DFT results

CaCd2P2 (P-3m1) was studied in HSE, where its calculated smallest direct gap equals 1.65 eV and its calculated fundamental gap including spin–orbit effects equals 1.63 eV. As measured, CaCd2P2 (P-3m1) has a band gap of 1.58 eV (powder, photoluminescence). Fr2MgFe(CN)6 (Fm-3m) was studied in r²SCAN, where its calculated smallest direct gap equals 4.75 eV, its calculated fundamental gap including spin–orbit effects equals 4.59 eV and its calculated SOC-corrected minimum direct gap equals 4.72 eV. V3IBr7 (Cm) was studied in HSE, where its calculated smallest direct gap equals 1.24 eV and its calculated fundamental gap including spin–orbit effects equals 1.21 eV. CdInSbTe (R3m) was studied in HSE, where its calculated smallest direct gap equals 0.82 eV, its calculated fundamental gap including spin–orbit effects equals 0.55 eV and its calculated SOC-corrected minimum direct gap equals 0.55 eV.